DFT results

According to r2SCAN + SOC, electrons in the conduction band of Ba$_{4}$Zr$_{3}$O$_{10}$ (space group I4/mmm) has a Seebeck coefficient at 900 K (doping 1e+18 per cm³) of -618 μV/K, a Seebeck coefficient at 900 K (doping 1e+19 per cm³) of -420 μV/K, a Seebeck coefficient at 900 K (doping 1e+20 per cm³) of -230 μV/K and a Seebeck coefficient at 900 K (doping 1e+21 per cm³) of -109 μV/K.

At the WC level, SrCu$_{4}$As$_{2}$ (space group R-3m) shows a density of states within about 0.2 eV of the Fermi level of 0.243 states/eV per atom.

According to PET-MAD-S 1.6 (machine-learned potential), smithsonite (ZnCO$_{3}$) has a volume of 9.3 Å³/atom. As measured, it has a volume of 9.39 Å³/atom (diffraction).

According to HSE06, V$_{3}$Cr$_{3}$Ge$_{2}$ (space group R32) has a theoretical band gap of 0.00 eV.

At the r2SCAN with HSE06 band edges level, the Sc$_{In}$ defect in Ag$_{2}$ScInO$_{4}$ (space group P-3m1) (Δμ from equilibrium with the host's decomposition products) shows a formation energy with Fermi level in mid gap of 0.15 eV.

At the PBEsol level, Pd$_{2}$Si (space group Immm) shows a lowest optical phonon at the zone centre (negative if imaginary) of 99.50 cm⁻¹, a resistivity from phonons at 300 K (in the basal plane) of 7.178 μΩ cm, a resistivity from phonons at 300 K (along c) of 10.33 μΩ cm, an electron-phonon coupling constant λ of 0.328 and an electrons' mean free path at 300 K of 12.24 nm. As measured, Pd2Si (Fe2P type, P-62m) has a resistivity of 13.7 μΩ cm (single crystal, along c, 298 K). As measured, Pd2Si (P-62m) has a resistivity of 18.91 μΩ cm (single crystal, in the basal plane, 293 K).

At the HSE06+D3 level, TeAsI (space group P21/m) shows a bulk modulus of 15 GPa.

According to r2SCAN, LaScRuO$_{6}$ (space group P312) has a magnetisation of 0.19 T and a spin polarisation at Fermi level of 100 %.

At the r2SCAN level, amorphous SiO$_{2}$/predominantly crystalline HfO$_{2}$ with an oxide layer of thallium at 10.9×10¹⁴ cations/cm² (remark: a learned potential made the glass; this method failed its lab check) shows a threshold shift of -1.462 V, an added thickness of 4.061 Å and an energy per cation from its crystalline oxide of -0.490 eV.

At the r2SCAN level, SrGe$_{4}$O$_{9}$ (space group P321) shows a rms displacement at 298 K (Sr, c) of 0.147 Å, a rms displacement at 298 K (Sr, perpendicular to c) of 0.107 Å, a rms displacement at 298 K (Ge, c) of 0.068 Å, a rms displacement at 298 K (Ge, perpendicular to c) of 0.073 Å, a rms displacement at 298 K (O, c) of 0.094 Å and a rms displacement at 298 K (O, perpendicular to c) of 0.091 Å.

According to r2SCAN+rVV10, C$_{24}$H$_{12}$ (space group P2$_{1}$/c) has a formation energy of 0.01 eV/atom. Experimentally, it has a formation enthalpy of 146.5 kJ/mol, or 0.04218 eV/atom (298.15 K, micro-combustion calorimetry).

At the r2SCAN level, RbReO$_{4}$ (space group I4$_{1}$/a) shows a mean Bader charge (Rb) of 0.91 e, a mean Bader charge (Re) of 2.94 e and a mean Bader charge (O) of -0.96 e.